Simulation summary

## CrAu3 (I4/mmm)
DFT-LDA results
bulk modulus: 181 GPa

## 2H-silver iron oxide, (10-10) facet, AgO2 termination above 2 Fe
r2SCAN+U results
filled surface states above valence top: 0.31 eV
tensile surface stress averaged over directions: 1.1 N/m

## ordered Cd0.4Hg0.2Zn0.4S (Cm, no. 8)
DFT (r2SCAN) results
formation energy: -0.76 eV per atom

## c-boron monophosphide, beryllium on the boron site, growth conditions giving the lowest defect formation energy
r2SCAN with HSE06 band edges results
formation energy with Fermi level at valence band top (charge 0): 1.59 eV
formation energy with Fermi level at valence band top (charge -1): 1.80 eV

## In2Pd4Ba3 (C2/m, no. 12)
DFT (r2SCAN) results
permittivity at 633 nm (ε1): -2.0
permittivity at 633 nm (ε2): 12

## Zn3Sr (C2/m, no. 12)
DFT (PBEsol) results
remark: doubtful: it relaxed to a cell whose proportions differ from the given one's by over 8%
bulk modulus: 53 GPa

## Y2Pt3AgGa4 (P-4m2)
DFT (r2SCAN) results
states at Fermi level with spin-orbit coupling: 0.49 per eV per atom

## SnGa4Sb2Se (I-42m, no. 121), missing antimony atom, growth conditions giving the lowest defect formation energy
r2SCAN+rVV10 with HSE06 band edges results
formation energy with Fermi level at valence band top (charge +1): 2.27 eV
formation energy with Fermi level at valence band top (charge 0): 2.23 eV
formation energy with Fermi level at valence band top (charge -1): 2.25 eV
formation energy with Fermi level at valence band top (charge -2): 2.86 eV
formation energy with Fermi level at valence band top (charge -3): 3.52 eV

## PdNiGe (P-62m), (10-10) surface, 16.1 Å film
hybrid DFT (HSE06) results
density of states within about 0.2 eV of the Fermi level: 0.221 states/eV per atom

## GaMgHf4N2 (P-6m2, no. 187)
DFT (PBEsol) results
formation energy: -1.11 eV per atom

## copper dibromide (Pa-3, no. 205)
hybrid DFT (HSE06) results
remark: doubtful
volume: 22.0 Å³ per atom
measured: CuBr2 (C2/m): volume = 25.58 Å³/atom (293 K, diffraction)

## ZnY2BaSe5 (I4/mcm, no. 140)
DFT (PBEsol) results
elastic Debye temperature: 253.3 K

## Pb3Te2Se (P-3m1, no. 164), (12-32) facet
r2SCAN+rVV10 results
surface energy: 0.41 J/m²

## NaLuTe2 (P-3m1)
r2SCAN shifted to the HSE06 gap+SOC results
refractive index at long wavelengths: 2.61
electronic permittivity: 6.81
refractive index at 589 nm: 2.93
birefringence at long wavelengths: 0.168
birefringence at 589 nm: 0.315
onset of direct absorption at 1 per μm: 2.66 eV

## orthorhombic InSbS3(001)/cubic InSb(111)A interface
r2SCAN+rVV10 with HSE06 band edges results
valence offset (film less substrate): -2.00 eV
conduction offset (film less substrate): 0.0596 eV

## Ga4Sr3O9 (P-1, no. 2)
DFT (r2SCAN) results
rms displacement along one axis at 0 K (Sr): 0.041 Å
rms displacement along one axis at 0 K (Ga): 0.039 Å
rms displacement along one axis at 0 K (O): 0.060 Å

## Fe2Sr3O4Cl2 (I4/mmm, no. 139)
r2SCAN+U results
electron effective mass: 3.10 electron masses

## C20H12Ag2O4 (C2/c)
r2SCAN+rVV10 results
gap slope with pressure: -36.2 meV/GPa
computed gap slope with log volume: 0.39 eV
computed least direct gap slope with log volume: 0.22 eV
hydrostatic bulk modulus: 10.8 GPa

## calcium molybdenum oxide (C2/m, no. 12)
r2SCAN shifted to the HSE06 gap results
refractive index at long wavelengths: 1.84
electronic permittivity: 3.40
refractive index at 589 nm: 1.88
birefringence at long wavelengths: 0.038
birefringence at 589 nm: 0.042
Abbe number: 32
measured: CaMoO4 (powellite, I41/a): refractive index = 1.97 (at 589 nm, anisotropic crystal), size of the birefringence = 0.011 (at 589 nm)

## Al4ZnNi2Ti (I4/mmm, no. 139)
DFT (r2SCAN) results
elastic constant (C11): 240 GPa
elastic constant (C12): 67.3 GPa
elastic constant (C13): 92.3 GPa
elastic constant (C33): 224 GPa
elastic constant (C44): 99.0 GPa
elastic constant (C66): 92.3 GPa

## AlMgCu2Se4 (I-42m, no. 121)
DFT (r2SCAN) results
electrons per atom (filled shells, Cu 3d): 9.7
band centre from the Fermi level (filled shells, Cu 3d): -1.88 eV
electrons per atom (filled shells, Al 3p): 1.7
electrons per atom (filled shells, Se 4p): 4.9
band centre from the Fermi level (filled shells, Se 4p): -2.99 eV

## amorphous Ba0.8Hf0.2O1.2/4H-SiC interface
r2SCAN with hybrid band edges results
remark: a learned potential made the glass; this method failed a lab check: barrier for electrons
electron barrier: -0.156 eV

## WScN3 (P2_1/m, no. 11)
DFT (r2SCAN) results
electron effective mass: 0.79 electron masses

## SnCuF6 (P-1, no. 2)
DFT (r2SCAN) results
vibrational free energy (50 K): 52 meV/atom
vibrational free energy (100 K): 49 meV/atom
vibrational free energy (200 K): 37 meV/atom
vibrational free energy (298 K): 15 meV/atom
vibrational free energy (600 K): -90 meV/atom
vibrational free energy (1000 K): -286 meV/atom